We ran r2SCAN+rVV10 with HSE06 band edges on monolayer HfSe2 on Sn(101) (remark: this method failed a lab check: a barrier's change between two contacts, against spectra) and found that its electron barrier is 0.22 eV and its hole barrier is 0.916 eV.
We ran mBJ on MgS6Zn5 [C222] (-3% axial strain in the [001] direction) and found that its hole mass (harmonic mean over directions) is 0.652 m_e and its median energy of the optical transitions is 7.878 eV.
When Pd2SnY2 [Immm] is calculated with r2SCAN, the volume is 22 Å³ per atom.
When AuBrS [P21/c] is calculated with r2SCAN+rVV10, the energy of formation is -0.1 eV per atom.
When Cu4Fe [R-3m] is calculated with r2SCAN, the nearest neighbours (Cu–Cu) is 2.53 Å and the nearest neighbours (Fe–Fe) is 2.53 Å.
When NiTe [P4/nmm] is calculated with r2SCAN+rVV10, the volume is 21 Å³ per atom. When NiTe (P63/mmc) is measured, the volume is 18.15 Å³/atom (diffraction).
We ran r2SCAN shifted to the HSE06 gap on Ac(NO3)2Br [C2/c] and found that its refractive index at long wavelengths is 1.77, its electronic permittivity is 3.12, its refractive index at 589 nm is 1.80, its birefringence at long wavelengths is 0.044, its birefringence at 589 nm is 0.049 and its Abbe number is 31.
When BaZn2 [C2/m] is calculated with r2SCAN, the states at the Fermi level per eV per atom of its element (Ba 5d) is 0.66 and the states at the Fermi level per eV per atom of its element (Zn 3d) is 0.004.
When the As4In2SnZn (110) surface [I-42m] (terminated by ZnSnAs2 over As and, on the other side, terminated by As over 2 In) is calculated with r2SCAN+rVV10, the mean surface energy is 0.74 J/m² and the mean tensile surface stress averaged over directions is 0.6 N/m.
When La6PdTe2 [P-62m] is calculated with r2SCAN+rVV10, the electrons per atom (filled shells, Te 5s) is 1.6, the band centre from the Fermi level (filled shells, Te 5s) is -12.08 eV, the electrons per atom (filled shells, Te 5p) is 4.2 and the band centre from the Fermi level (filled shells, Te 5p) is -3.96 eV.
When CeOPPt [P4/nmm] is calculated with SevenNet-0 (machine-learned potential), the lowest optical phonon at the zone centre (negative if imaginary) is 16.28 cm⁻¹.
We ran r2SCAN on Cu3MnPt12 [P4/mmm] and found that its volume is 15 Å³ per atom.
When the (001) surface of ErPdSn [Pnma] (ending in Er over PdSn) is calculated with r2SCAN, the surface energy is 1.4 J/m².
When a F substitutional on S in CaCu2S2 [P-3m1] is calculated with r2SCAN with HSE06 band edges, the transition level above valence band (+1/-1) is 1.74 eV and the transition level below conduction band (+1/-1) is 0.68 eV.
When V12GaSn3 [Pmmm] is calculated with r2SCAN, the states at Fermi level with spin-orbit coupling is 0.65 per eV per atom.
We ran LDA on a neutral H interstitial in AgGa7 [Fm-3m] (32-atom cell, Ag-rich) (remark: doubtful: it includes the strain energy of another functional's geometry) and found that its defect formation energy is 0.5 eV.